Calculated properties

Ge$_{3}$SeTe$_{2}$ in P-3m1, #164 | HSE06 hybrid DFT | calculated electronic band gap 0.53 eV
MgCd2ZnSe4 in P-42m | HSE06 hybrid DFT | calculated electronic band gap 2.14 eV
CsSrI3 in Pnma | HSE06 hybrid DFT | calculated electronic band gap 4.56 eV
La$_{2}$SiO$_{4}$Te in Pbcm, #57 | DD-RSH-CAM with spin-orbit coupling | calculated electronic band gap 3.45 eV
CaF$_{2}$ in Fm-3m, #225, uniaxial [110] strain of +1% | DFT-LDA | calculated electronic band gap 6.95 eV; vs expt.: unstrained CaF2 (fluorite, Fm-3m): band gap 12.0 eV
NaCl-type KI, after r2SCAN+rVV10 structural relaxation | an optimally tuned hybrid with spin-orbit coupling | calculated electronic band gap 6.68 eV; vs expt.: band gap 6.0 eV (rocksalt)
K$_{2}$ZnGeCl$_{6}$ in R3, #146, +3% (10-10) biaxial strain, out-of-plane dimension fixed | DFT-LDA | calculated electronic band gap 3.53 eV
CaAgZnSi$_{2}$ in I-4m2, #119 | HISS | calculated electronic band gap 0.00 eV
AuGaSTe in Cc | WC | calculated electronic band gap 1.74 eV
Al$_{7}$As$_{4}$Sb$_{3}$ in R3, #146 | HSE06 hybrid DFT | calculated electronic band gap 1.87 eV; vs expt.: Al7As4Sb3 (alloy, F-43m): band gap 1.64 eV (film, photocurrent spectrum)
Ta$_{3}$Mo$_{5}$ in P4mm, #99 | DFT (PBEsol) | calculated electronic band gap 0.00 eV
Fe$_{2}$PtNi$_{3}$ in P4/mmm, #123 | AM05 | calculated electronic band gap 0.00 eV
PdW$_{18}$S$_{35}$ in P3m1, #156 | HSE06 hybrid DFT | calculated electronic band gap 1.53 eV
Yb$_{2}$Te$_{5}$O$_{13}$ in P-1, #2 | r2SCAN+rVV10 | calculated electronic band gap 0.60 eV
ordered Zr$_{0.25}$Ti$_{0.75}$S$_{2}$ in R-3m, #166 | rev-vdW-DF2 | calculated electronic band gap 0.00 eV
Li2PtTeO6 in Pnn2 | r2SCAN meta-GGA | calculated electronic band gap 2.19 eV
LiCaBiCl$_{6}$ in P-31c, #163 | HSE06 hybrid DFT | calculated electronic band gap 5.06 eV
AlTe in Fm-3m, #225 | TM | calculated electronic band gap 0.00 eV
Cs$_{4}$MgCdSi$_{2}$ in C2/m, #12 | PBEsol0 | calculated electronic band gap 1.33 eV
RbK₂DyV₂O₈ in P3̄m1, no. 164 | HSE06 hybrid DFT (remark: 4f levels left out) | calculated electronic band gap 4.98 eV
Ir$_{7}$Ge$_{2}$Si$_{2}$ in P3m1, #156, in the Ni$_{7}$Ge$_{2}$Si$_{2}$ lattice | LAK | calculated electronic band gap 0.00 eV
AgGa$_{3}$As$_{2}$Te$_{2}$ in P-4m2, #115 | DFT (PBEsol) | calculated electronic band gap 0.00 eV
GaAlSe$_{3}$ in Cc, #9 | optB88-vdW | calculated electronic band gap 1.36 eV
ordered MgS$_{0.4}$Te$_{0.6}$ in I-4m2, #119 | HSE12 | calculated electronic band gap 3.42 eV